First-principles data

La4AgS7 (space group C2/m) by PET-OMat-S (machine-learned potential) → cell volume per atom 25.4 Å³ per atom
tetragonal ordered RuSn₀.₅Si₀.₅ (space group P4/mmm, No. 123) by DFT-r2SCAN → cell volume per atom 14.5 Å³ per atom
NiPS3 (space group C2/m) by r²SCAN-L → cell volume per atom 20.3 Å³ per atom
monoclinic cesium cerium zirconium sulfide (Cs₃Ce₂ZrS₆) (space group C2/m, No. 12) by r²SCAN+rVV10 → cell volume per atom 29.1 Å³ per atom
Sc2Co (space group I4/mcm) by BLYP → cell volume per atom 19.1 Å³ per atom [experimental value: volume 19.04 Å³/atom (diffraction)]
cubic magnesium tin oxide (Mg₃SnO) (space group Pm3̄m, No. 221) by DFT-r2SCAN → cell volume per atom 16.4 Å³ per atom
Mg2ZrO4 (space group Imma) by rigid-ion Morse (force field) → cell volume per atom 12.0 Å³ per atom
tetragonal cadmium indium aluminum selenide (CdInAlSe₄) (space group I4̄, No. 82) by DFT-PBEsol → cell volume per atom 27.0 Å³ per atom
orthorhombic calcium bismuth magnesium oxide (CaBiMgO₄) (space group Imma, No. 74) by DFT-r2SCAN → cell volume per atom 14.4 Å³ per atom
TaPt6Ga (space group P4/mmm) by WC → cell volume per atom 15.2 Å³ per atom
orthorhombic intermetallic VMo₅ (space group Cmmm, No. 65) by DFT-r2SCAN → cell volume per atom 15.2 Å³ per atom
orthorhombic sodium thallium chromium fluoride (Na₂TlCrF₈) (space group Cmmm, No. 65) by r²SCAN+U → cell volume per atom 13.8 Å³ per atom
Sc2MoO6 (space group I-42m) by DFT-PBEsol → cell volume per atom 12.0 Å³ per atom
tetragonal intermetallic LaZn₃Al (space group I4mm, No. 107) by DFT-PBEsol → cell volume per atom 19.2 Å³ per atom
Be2SSe (space group P-4m2) by DFT (LDA) → cell volume per atom 15.1 Å³ per atom
triclinic Cu₂NiV₃P₆O₂₄ (space group P1, No. 1) by r²SCAN+U → cell volume per atom 11.8 Å³ per atom